CsCrSe2 (R-3m), neutral Cs vacancy, 52-atom cell / GGA-PBEsol / net spin moment of the cell 38 μB / largest spin moment on one atom 3.005 μB
chalcopyrite BeSiAs2, point defect Si_{i}, in the growth limit that most favours this defect / r²SCAN with HSE06 band edges / formation energy with Fermi level in mid gap 4.60 eV
ordered PtIn0.25Ga0.75Ge (P-43m, #215) / GGA-PBEsol / lowest optical phonon at the zone centre (negative if imaginary) 68.94 cm⁻¹
chalcopyrite cadmium silicon arsenide / r²SCAN with HSE06 band edges / p type limit above valence band -0.35 eV / n type limit below conduction band 0.03 eV
CoFe7 (Immm, #71) / r²SCAN+SOC / spin magnetisation 2.54 T
vanadium dioxide (VO2) (C2/m, #12) / r²SCAN+U (remark: without LO-TO splitting) / top optical phonon 714 cm-1; vs experiment: VO2 (low-temperature phase, P21/c): highest zone-centre phonon = 710 cm⁻¹ (infrared-active, E perpendicular to a_m, infrared spectroscopy)
yttrium niobate (YNbO4) (P2/c, #13) / HSE / mean distance from Y to its 6 nearest neighbours 2.328 Å
In2Ni9Sb (P4/mmm, #123) / r²SCAN / nearest neighbours (Ni–Ni) 2.59 Å / nearest neighbours (Ni–Sb) 2.59 Å / nearest neighbours (Ni–In) 2.61 Å
C5H8BrCuF2NO2 (P21/m, #11) / r²SCAN+rVV10 / volume 10 Å³/atom; vs experiment: volume = 10.76 Å³/atom (89 K, diffraction)
Sr3Pt4Zn4 (Immm) / r²SCAN / bulk modulus 78 GPa
IrAlF6 (R-3, #148) / r²SCAN / energy above hull 38 meV/atom / cohesive energy 4.66 eV/atom / density 6.12 g/cm³ / formation energy with spin-orbit coupling -2.681 eV/atom
Hf2Pt4Zn3 (C2/m) / r²SCAN / resistivity times mean free path along worst axis 37.7 ×10⁻¹⁶ Ω m²